{"compound": "rock-salt PbTe", "method": "DFT-PBEsol", "mean atomic volume [Å³/atom]": 33.4, "observed": "volume 33.60 Å³/atom (diffraction)"}
{"compound": "Li3CoF5", "space_group": "P3", "method": "r2SCAN+U", "mean atomic volume [Å³/atom]": 9.3}
{"compound": "Ga3Al5N8", "space_group": "P3m1", "system": "P3m1 ordering, 25% unlike pairs", "method": "SevenNet-0 (machine-learned potential)", "mean atomic volume [Å³/atom]": 11.0}
{"compound": "Ba3Hf3O6(BO3)2", "space_group": "P-62m", "method": "DFT-PBE", "mean atomic volume [Å³/atom]": 14.6}
{"compound": "InS", "space_group": "Pnma", "method": "DFT-r2SCAN", "mean atomic volume [Å³/atom]": 26.9, "observed": "InS (Pnnm): volume 23.29 Å³/atom (diffraction)"}
{"compound": "LiV4O4F", "space_group": "P21/m", "method": "r2SCAN+rVV10", "mean atomic volume [Å³/atom]": 9.4}
{"compound": "RbO2", "space_group": "I4/mmm", "method": "DFT-r2SCAN", "mean atomic volume [Å³/atom]": 19.2, "observed": "volume 21.23 Å³/atom (diffraction)"}
{"compound": "brucite (MgH2O2)", "method": "r2SCAN+D3(BJ)", "mean atomic volume [Å³/atom]": 7.7, "observed": "volume 8.15 Å³/atom (diffraction)"}
{"compound": "TeO3", "space_group": "R-3c", "method": "PET-MAD-S 1.6 (machine-learned potential)", "mean atomic volume [Å³/atom]": 11.6, "observed": "volume 11.27 Å³/atom (diffraction)"}
{"compound": "CuAu-ordered InGaP2", "space_group": "P-4m2", "method": "PBE+D3(BJ)", "mean atomic volume [Å³/atom]": 23.1}
{"compound": "SrZnSn2O6", "space_group": "P-31m", "method": "DFT-HSE06", "mean atomic volume [Å³/atom]": 14.7}
{"compound": "wurtzite ZnS", "space_group": "P63mc", "method": "PET-OMAD-S (machine-learned potential)", "mean atomic volume [Å³/atom]": 19.2, "observed": "volume 19.81 Å³/atom (diffraction)"}
{"compound": "Tm5Al2Ge", "space_group": "Fmmm", "method": "DFT-r2SCAN", "mean atomic volume [Å³/atom]": 24.2}
{"compound": "Na3FeO4", "space_group": "Pmn21", "method": "r2SCAN+U", "mean atomic volume [Å³/atom]": 14.3}
{"compound": "CaRuP", "space_group": "P4/nmm", "method": "r2SCAN+rVV10", "mean atomic volume [Å³/atom]": 18.2}
{"compound": "Cs2(NH2)F", "space_group": "Cm", "method": "DFT-r2SCAN", "mean atomic volume [Å³/atom]": 21.5}
{"compound": "KCaAs", "space_group": "F-43m", "method": "r2SCAN+rVV10", "mean atomic volume [Å³/atom]": 29.1}
{"compound": "BaTl6", "space_group": "R-3", "method": "DFT-r2SCAN", "mean atomic volume [Å³/atom]": 31.9}
{"compound": "TiRhCuAl", "space_group": "P4mm", "method": "DFT-PBE", "mean atomic volume [Å³/atom]": 14.2}
{"compound": "Er2CoPa4O14", "space_group": "C2/m", "method": "r2SCAN+U", "mean atomic volume [Å³/atom]": 12.5}
{"compound": "RbNa2Zn3As3", "space_group": "P6322", "method": "DFT-r2SCAN", "mean atomic volume [Å³/atom]": 24.6}
{"compound": "K5AuAs2", "space_group": "P63/mmc", "method": "DFT-PBE", "mean atomic volume [Å³/atom]": 35.5, "observed": "volume 34.15 Å³/atom (diffraction)"}
{"compound": "CdSnTeO6", "space_group": "P312", "method": "DFT-HSE06", "mean atomic volume [Å³/atom]": 12.9}
{"compound": "LiHgAs2O6", "space_group": "R-3", "method": "r2SCAN+rVV10", "mean atomic volume [Å³/atom]": 12.5}